Tables give the atomic electron affinity of iodine as 3.06 eV.

Chromium's atomic electron affinity is 0.68 eV.